Computed values

At the r²SCAN level, Li$_{2}$CdGeSe$_{3}$Te [Cm, no. 8] shows an E$_{form}$ of -0.82 eV/atom.
According to PET-OMAD-S (machine-learned potential), YPt2Al3 [P6/mmm] has an E$_{form}$ of -0.99 eV/atom.
At the mBEEF level, LaYRhGe [Amm2] shows an E$_{form}$ of -0.92 eV/atom.
According to r²SCAN, CsK2MnH6 [I4/mmm] has an E$_{form}$ of -0.19 eV/atom.
At the mBEEF level, Zr$_{2}$Co [I4/mcm, no. 140] shows an E$_{form}$ of -0.26 eV/atom. When it is measured, the formation enthalpy is -79.19 kJ/mol (298 K, direct synthesis calorimetry).
According to r2SCAN+rVV10, RbNa$_{2}$YI$_{6}$ [C2, no. 5] has an E$_{form}$ of -1.55 eV/atom.
At the r²SCAN level, Li$_{3}$BS$_{3}$ (lithium orthothioborate) [Pnma, no. 62] shows an E$_{form}$ of -1.18 eV/atom.
At the r²SCAN level, PbAl$_{2}$O$_{4}$ (lead aluminate) [Ama2, no. 40] shows an E$_{form}$ of -2.71 eV/atom.